Calculated properties

CsCl-type MoTa was studied in PW91, where its E_form equals -0.18 eV atom⁻¹.
Within DFT-PBEsol, La2RhCuAs2 in P-6m2 is found to have an E_form of -1.06 eV atom⁻¹.
Within r2SCAN+U, LiGdW₂O₈ (lithium gadolinium double tungstate) in P2/c is found to have an E_form of -2.67 eV atom⁻¹.
Within r2SCAN+U, Fe₂Ni₂O₉Tc₂ in P3̄c1 is found to have an E_form of -1.57 eV atom⁻¹.
InScN2 in P-4m2 was studied in revPBE, where its E_form equals -0.81 eV atom⁻¹.
Within DFT-r2SCAN, PbTh in Amm2 is found to have an E_form of -0.41 eV atom⁻¹.
AgBr2 in C2/m was studied in HSEsol, where its E_form equals -0.29 eV atom⁻¹.
Within DFT-HSE06, KAlH₄ (potassium tetrahydroaluminate) in F4̄3m is found to have an E_form of -0.18 eV atom⁻¹. When KAlH4 (Pnma) is measured, the formation enthalpy is -166.6 kJ/mol.
NTi₂Y in P6₃/mmc was studied in DFT (LDA) (remark: doubtful: it includes the strain energy of another functional's geometry), where its E_form equals -1.00 eV atom⁻¹.
Within DFT-PBE, Ca₂Ir in P4₂/mnm is found to have an E_form of -0.10 eV atom⁻¹.
CoGe₃Th in I4mm was studied in DFT-PBEsol, where its E_form equals -0.62 eV atom⁻¹.
Within DFT-r2SCAN, K₄LiO₁₀Ta₃ in P6₃mc is found to have an E_form of -2.69 eV atom⁻¹.
BaNa₅Sb₃ in P4/mmm was studied in r2SCAN+rVV10, where its E_form equals -0.67 eV atom⁻¹.
Within HSE06+D3, BiTeCl (bismuth tellurium chloride) in P6₃mc is found to have an E_form of -0.64 eV atom⁻¹. Experiment gives BiTeCl (P63mc) a formation enthalpy of -165.2 kJ/mol (298 K, from decomposition vapour pressure data).
FeK₃MnS₄ in P1 was studied in DFT-HSE06, where its E_form equals -1.17 eV atom⁻¹.
Cs2CaAuBi in P4/nmm was studied in DFT-PBE, where its E_form equals -0.55 eV atom⁻¹.